Simulation summary

full-Heusler Co2FeAl, -0.75% uniaxial strain parallel to [111] / DFT (r2SCAN) / net spin moment 1.25 μ_B/atom [experimental value: unstrained Co2FeAl (Fm-3m): saturation moment per atom 1.175 μB (polycrystal, 10 K, M-H loop)]
Li3ClIBr in Cc / DFT (PBEsol) / volume 25.1 Å³/atom